{"compound": "tetragonal RhNiRb2F6", "space_group": "#139", "method": "r²SCAN+U", "antiferromagnetic ordering temperature [K]": 165, "magnetic transition temperature (MFA) [K]": 265, "ΘCW [K]": -210, "spin-wave bandwidth [meV]": 143, "highest magnon speed [km s⁻¹]": 25, "minimum spin-wave velocity [km s⁻¹]": 11}
{"compound": "B2 ZnPd", "method": "r2SCAN", "N_4d(EF) of Pd in states/(eV·Pd atom)": 0.27, "N_3d(EF) of Zn in states/(eV·Zn atom)": 0.007}
{"compound": "tetragonal TiSrF6", "space_group": "#87", "method": "r2SCAN", "formation enthalpy [eV/atom]": -3.9}
{"compound": "tetragonal PtCaN", "space_group": "#131", "system": "(110) in-plane biaxial strain of +1.5%", "method": "r2SCAN", "lowest ω_opt(Γ) (< 0 if imaginary) [cm⁻¹]": 56.56}
{"compound": "orthorhombic Mo5WTa6", "space_group": "#71", "method": "r2SCAN", "single-crystal elastic constant C44 [GPa]": 61.7, "single-crystal elastic constant C55 [GPa]": 109, "single-crystal elastic constant C66 [GPa]": 61.8}
{"compound": "tetragonal Fr2AsCl5", "space_group": "#107", "method": "r²SCAN+rVV10 shifted to the HSE06 gap", "long-wavelength index of refraction": 1.82, "clamped-ion dielectric permittivity ε(∞)": 3.31, "refractive index n (λ = 589 nm)": 1.87, "birefringence in the long-wavelength limit": 0.144, "birefringence Δn at 589 nm": 0.174, "Abbe no.": 23}
{"compound": "orthorhombic BeZnSe2", "space_group": "#31", "method": "r2SCAN", "single-crystal elastic constant C44 [GPa]": 53.8, "single-crystal elastic constant C55 [GPa]": 52.1, "single-crystal elastic constant C66 [GPa]": 27.2}
{"compound": "CdGa2Br2Cl2", "space_group": "C2/m", "method": "r²SCAN+rVV10", "theoretical energy band gap [eV]": 2.8}
{"compound": "monoclinic Ba2(C2O4)2·7H2O", "space_group": "#15", "method": "r²SCAN+rVV10 shifted to the HSE06 gap", "long-wavelength index of refraction": 1.58, "clamped-ion dielectric permittivity ε(∞)": 2.49, "refractive index n (λ = 589 nm)": 1.59, "birefringence in the long-wavelength limit": 0.143, "birefringence Δn at 589 nm": 0.152, "Abbe no.": 60}
{"compound": "cubic SnCuAuZr", "space_group": "#216", "method": "PBEsol", "lowest ω_opt(Γ) (< 0 if imaginary) [cm⁻¹]": 98.72}
{"compound": "CuAl2Si2O7F2", "space_group": "Pnma", "method": "r2SCAN", "separation of the two highest valence bands in the VBM spin channel [eV]": 0.00}
{"compound": "Fe2Ni3Pt", "space_group": "P4/mmm", "method": "LDA", "magnetic moment per atom [μB/atom]": 1.2}
{"compound": "orthorhombic Zn3PtBa2", "space_group": "#69", "method": "r2SCAN", "theoretical energy band gap [eV]": 0.0}
{"compound": "ScZrRh2", "space_group": "Fm-3m", "system": "(110) surface, 11.4 Å film", "method": "PBEsol", "D(E) averaged from about 0.2 eV below to about 0.2 eV above EF [states/eV per atom]": 0.567}
{"compound": "tetragonal Sc2MgGe2", "space_group": "#127", "method": "r²SCAN+D3(BJ)-ATM", "formation enthalpy [eV/atom]": -0.8}
{"compound": "rhombohedral BiTaNa2O6", "space_group": "#146", "method": "PBEsol", "remark": "without LO-TO splitting", "highest Γ-point phonon frequency [cm⁻¹]": 802}
{"compound": "rhombohedral W6TiLiSi14N28", "space_group": "#146", "method": "r²SCAN+rVV10", "formation enthalpy [eV/atom]": -1.2}
{"compound": "tetragonal ZnCo2", "space_group": "#139", "method": "r2SCAN", "zz component of the Co electric-field-gradient tensor in its principal axis system [×10²¹ V/m²]": 1.52, "ηQ(Co)": 0.00, "abs(CQ) for Co [MHz]": 15.4, "position of the highest-frequency peak in the cobalt NQR spectrum [MHz]": 3.31, "zz component of the Zn electric-field-gradient tensor in its principal axis system [×10²¹ V/m²]": -1.35, "ηQ(Zn)": 0.00}
{"compound": "rhombohedral VCrGa2O6", "space_group": "#146", "method": "r²SCAN+U", "single-crystal elastic constant C11 [GPa]": 374, "single-crystal elastic constant C12 [GPa]": 191, "single-crystal elastic constant C13 [GPa]": 149, "single-crystal elastic constant C33 [GPa]": 343, "single-crystal elastic constant C44 [GPa]": 63.5, "single-crystal elastic constant C14 [GPa]": 24.3}
{"compound": "monoclinic BaCrAs2O8", "space_group": "#12", "method": "r²SCAN+U shifted to the HSE06 gap", "theoretical optical absorption onset relative to Eg [eV]": 0.36, "energy at which direct absorption first reaches 10 per micrometre [eV]": 2.97, "direct-transition absorption coefficient α(589 nm) [per μm]": 0.00, "limiting efficiency of a 0.5-micrometre-thick solar cell based on the direct absorption spectrum [%]": 10.1}
{"compound": "SrRu2O6", "space_group": "P-31m", "method": "rVV10", "remark": "without LO-TO splitting", "highest Γ-point phonon frequency [cm⁻¹]": 631, "observed": "highest zone-centre phonon = 632.5 cm⁻¹ (layered hexagonal, Ru honeycomb, powder, 300 K, polarized Raman)"}
{"compound": "trigonal VTa3Hf2C6", "space_group": "#156", "method": "SG4", "D(E) averaged from about 0.4 eV below to about 0.4 eV above EF [states/eV per atom]": 0.305}
{"compound": "cubic Lu2O3(100)/pyrochlore La2Sn2O7(100)", "method": "r²SCAN+rVV10", "shortest nearest-neighbor distance across the interface [Å]": 1.98}
{"compound": "tetragonal SnCuTi2", "space_group": "#123", "system": "neutral V_Sn, supercell of 32 atoms", "method": "r2SCAN", "D(E) averaged from about 0.4 eV below to about 0.4 eV above EF [states/eV per atom]": 1.027}
{"compound": "cubic InPtRhMg", "space_group": "#216", "method": "r2SCAN", "mean Bader basin volume V_Bader of Mg [Å³]": 5.2, "mean Bader basin volume V_Bader of Rh [Å³]": 20.2, "mean Bader basin volume V_Bader of Pt [Å³]": 23.7, "mean Bader basin volume V_Bader of In [Å³]": 15.0}
{"compound": "hexagonal Ca3SiO5", "space_group": "#186", "system": "Cl_O (site 3 of 3), 1/20 substitution", "method": "HSE06", "energy of substitution [eV]": 5.2}
{"compound": "amorphous Si68N32 at 2.447 g/cm³", "method": "r²SCAN+rVV10", "remark": "a learned potential made the glass; this method failed its lab check; its conductivities tend to be low", "κ at room temperature in the Allen-Feldman model [W/m·K]": 0.846, "thermal diffusivity coefficient at room temperature [mm²/s]": 0.478}
{"compound": "orthorhombic HfCa2O4", "space_group": "#55", "system": "(111) slab", "method": "r2SCAN", "E_vac − E_VBM [eV]": 4.9}
{"compound": "ScP2Se6", "space_group": "R3", "method": "r²SCAN+rVV10", "mean Bader basin volume V_Bader of Sc [Å³]": 10.9, "mean Bader basin volume V_Bader of P [Å³]": 14.9, "mean Bader basin volume V_Bader of Se [Å³]": 32.0}
{"compound": "MgGa6Sn", "space_group": "P4/mmm", "method": "r2SCAN", "bulk resistivity times mean free path along the axis where the product is largest [×10⁻¹⁶ Ω m²]": 8.23}
{"compound": "tetragonal IrRhTi4", "space_group": "#123", "method": "r2SCAN", "formation enthalpy [eV/atom]": -0.7}
{"compound": "hexagonal Sn3RaO4", "space_group": "#190", "system": "(10-10) slab", "method": "r2SCAN", "specific surface energy [J m⁻²]": 0.4}